- rhombohedral Ba3(AsO4)2 (space group R-3m, rhombohedral): r²SCAN bulk modulus 78 GPa
- Y2Ni2Sn (space group P4/mbm): r²SCAN bulk modulus 92 GPa
- rhombohedral LaYAsSe (space group R3m, rhombohedral): r2SCAN+rVV10 bulk modulus 78 GPa
- Rb2Mg(H2P2O7)2·2H2O (space group P-1): r²SCAN bulk modulus 24 GPa
- monoclinic Y8NiGa2 (space group C2/m, monoclinic): r²SCAN bulk modulus 52 GPa
- MgB2O4 (space group I4/m): SevenNet-l3i5 (machine-learned potential) bulk modulus 48 GPa
- cubic Ti3InO (space group Pm-3m, cubic): r²SCAN bulk modulus 138 GPa
- monoclinic Co6PtNi (space group C2/m, monoclinic): PET-OMat-S (machine-learned potential) bulk modulus 164 GPa
- YS (space group Fm-3m), on the lattice of LaS: PET-OMat-S (machine-learned potential) bulk modulus 40 GPa [expt.: unstrained YS (Fm-3m): bulk modulus = 96.95 GPa]
- trigonal Ti2PtS6 (space group P-3m1, trigonal): rev-vdW-DF2 bulk modulus 43 GPa
- tetragonal MgZr5 (space group P4/mmm, tetragonal): r²SCAN bulk modulus 74 GPa
- tetragonal AgCuAl2Te4 (space group I-4, tetragonal): r2SCAN+rVV10 bulk modulus 54 GPa
- hexagonal Y3Ir2AgIn3 (space group P-62m, hexagonal): r²SCAN bulk modulus 103 GPa
- rhombohedral CaNi2TeO6 (space group R3, rhombohedral): r2SCAN+U bulk modulus 154 GPa
- Sr2PdPtAg2Ge4 (space group C222): HSE bulk modulus 79 GPa
- ZnGa2Se4 (space group P-42m): r²SCAN bulk modulus 49 GPa [expt.: ZnGa2Se4 (defect stannite, I-42m): bulk modulus = 47 GPa (powder, 300 K, high-pressure X-ray diffraction)]